Computed values

Calculations on TiMgRbBr6 (C2/c, no. 15) with r2SCAN+U+rVV10 yield a magnetisation of 0.039 T.
Calculations on β-YbBO3 with DFT-r2SCAN (remark: without LO-TO splitting) yield a top optical phonon of 1230 cm⁻¹.
Calculations on Pd8CuAg (P4/m) with MACE-MPA-0 (machine-learned potential) yield a bulk modulus of 138 GPa.
With DFT-r2SCAN, we obtain for Mn3Co4Al (I4/mmm) a states at the Fermi level per eV per atom of its element (Mn 3d) of 0.56, a states at the Fermi level per eV per atom of its element (Co 3d) of 0.52 and a states at the Fermi level per eV per atom of its element (Al 3p) of 0.13.
With DFT-r2SCAN, we obtain for La3CS2 (Fddd) an energy of formation of -1.73 eV per atom.
Calculations on the AlGaAsSb(100) surface (Pmm2, no. 25) (slab thickness = 14.6 Å) with HISS yield a surface ionization energy of 5.31 eV.
With DFT-r2SCAN, we obtain for Al2RhMn (P4/mmm, no. 123) an absorption of a small sphere in water (400 to 700 nm) of 17 μm²/μm³ and an absorption of a small sphere in water (700 to 1350 nm) of 4.9 μm²/μm³.
Calculations on Ag2SnF7 (C2/c) with the RPA on formation and cohesion (on r2SCAN's orbitals) yield a cohesive energy by the RPA of 3.22 eV per atom.
Calculations on Ni6Zr2HfSc3 (C2/m, no. 12) with DFT-r2SCAN (remark: without LO-TO splitting) yield a top optical phonon of 242 cm⁻¹.
With DFT-HSE06, we obtain for an arsenic vacancy defect in Rh2Ti2SbAs (Pm, no. 6) (Wyckoff position 1b at (0.62, 0.5, 0.37)) (remark: further charges may be stable) a transition level above valence band (-2/-3) of 1.28 eV and a transition level below conduction band (-2/-3) of 0.22 eV.
Calculations on Zn2MgSr8 (C2/m, no. 12) with DFT-r2SCAN (remark: elastically unstable) yield an elastic constant (C11) of 30.3 GPa, an elastic constant (C12) of 6.0 GPa, an elastic constant (C13) of 11.2 GPa, an elastic constant (C22) of 31.1 GPa, an elastic constant (C23) of 9.9 GPa and an elastic constant (C33) of 25.2 GPa.
Calculations on hexagonal ZnIn2S4 (P-3m1) with r2SCAN+rVV10 yield a volume of 23.1 Å³ per atom. When ZnIn2S4 (P-3m1) is measured, the volume is 22.63 Å³/atom (diffraction).
With DFT-r2SCAN, we obtain for Sn4Co4YGe2 (I-42m, no. 121) a calculated band gap with spin-orbit coupling of 0.00 eV.
Calculations on RhLuPo (F-43m, no. 216) with DFT-r2SCAN yield a states at the Fermi level per eV per atom of its element (Lu 5d) of 0.074, a states at the Fermi level per eV per atom of its element (Lu 4f) of 0.00, a states at the Fermi level per eV per atom of its element (Rh 4d) of 0.017 and a states at the Fermi level per eV per atom of its element (Po 6p) of 0.028.
With DFT-r2SCAN, we obtain for ZnCoMn2 (P4mm, no. 99) ((100)-plane biaxial strain: -1.5%) a net moment of 2.18 μB per atom.
Calculations on Ga3Fe3Mn2 (Pmmm, no. 47) with DFT-r2SCAN yield an interband ε2 (3 eV) of 12 and an interband ε2 (5 eV) of 8.2.